Calculated properties

| crystal | symmetry | case | lab value | functional | result |
|---|---|---|---|---|---|
| Al3GaP4 | P-43m | - | - | PET-OMAD-S (machine-learned potential) | mean linear thermal expansion coefficient at 300 K 3.307 10⁻⁶/K; mean Grüneisen parameter at 300 K 0.474; heat capacity at constant pressure at 300 K 168.40 J/(mol K); entropy at 298.15 K 183.12 J/(mol K) |
| Li2BeF4 | Fd-3m | - | Li2BeF4 (R-3): heat capacity = 32.33 cal/(mol K) (298 K) | r2SCAN+rVV10, quasi-harmonic to first order, at constant pressure, with the electrons' part, if any | heat capacity at constant pressure at 300 K by r2SCAN 134.4 J/(mol K) |
| hexagonal WC | P-6m2 | - | linear thermal expansion coefficient = 5 10⁻⁶/K (bulk), linear thermal expansion coefficient = 5.2 10⁻⁶/K (hexagonal, in the basal plane, 273 to 2673 K), linear thermal expansion coefficient = 4.9 10⁻⁶/K (along c), heat capacity = 8.53 cal/(mol K) (293 K) | PET-OMAD-S (machine-learned potential) | lowest optical phonon at the zone centre (negative if imaginary) 626.9 cm⁻¹; mean linear thermal expansion coefficient at 300 K 3.686 10⁻⁶/K; thermal expansion coefficient across the c axis at 300 K 3.841 10⁻⁶/K; thermal expansion coefficient along the c axis at 300 K 3.374 10⁻⁶/K; mean Grüneisen parameter at 300 K 1.435; heat capacity at constant pressure at 300 K 35.24 J/(mol K) |
| zincblende zinc telluride (ZnTe) | - | at a pressure of 0.5 GPa | ZnTe (F-43m) at ambient pressure: heat capacity = 49.78 J/(mol K) (300 K, handbook value), standard entropy = 79.496 J/(mol K); ZnTe (sphalerite, F-43m) at ambient pressure: linear thermal expansion coefficient = 8.19 10⁻⁶/K (300 K); ZnTe (zincblende, F-43m) at ambient pressure: Grüneisen parameter = 0.07 (low-temperature limit, from thermal expansion) | PBEsol | mean linear thermal expansion coefficient at 300 K 7.370 10⁻⁶/K; mean Grüneisen parameter at 300 K 0.812; heat capacity at constant pressure at 300 K 48.28 J/(mol K); entropy at 298.15 K 81.58 J/(mol K) |